First-principles data

With an optimally tuned hybrid (PBE-based, with a spin-orbit correction), we obtain for AsO2 (Pnma, #62) a calculated E_g^dir − E_g (optimally tuned hybrid) of 0.22 eV.

Calculations on β-BeO (+2.25% shear strain between [100] and [001]) with DFT-PBEsol yield a calculated band-gap energy of 7.09 eV. As measured, unstrained BeO (wurtzite, P63mc) has a band gap of 10.6 eV.

Calculations on CsOsTeO6 (P4122) with r²SCAN+rVV10 yield a maximum on-site magnetic moment of 1.30 μB and a saturation magnetic polarisation J_s of 0.27 T.

With r²SCAN+rVV10, we obtain for Na2TlAs5S9 (P1) an average volume per atom of 24.6 Å³ per atom.

Calculations on rock-salt PbSe (-2% uniaxial strain along [001]) with DFT-PBEsol yield a volumetric mass density of 8.504 g/cm^3, a mean nearest-neighbour (NN) spacing of 2.991 Å, a minimum first-shell coordination distance d_min of Pb of 2.991 Å, a longest center-to-vertex distance in the Pb coordination polyhedron of 3.057 Å and an average transverse strain of 0.155 %. In experiments on unstrained PbSe (clausthalite, Fm-3m), the density is 8.269 g/cm³ (X-ray).

With HSE06@PBE, we obtain for cubic BAs a calculated E_g^dir of 4.106 eV. Experiment gives BAs (F-43m) a smallest direct gap of 4.12 eV (298 K, ellipsometry).

With DFT-r2SCAN, we obtain for B2 ScAg an average volume per atom of 20.0 Å³ per atom. When it is measured, the volume is 19.86 Å³/atom (diffraction).

Calculations on BaFe2O4 (Ama2) with r²SCAN+U yield a calculated smallest direct gap of 3.60 eV.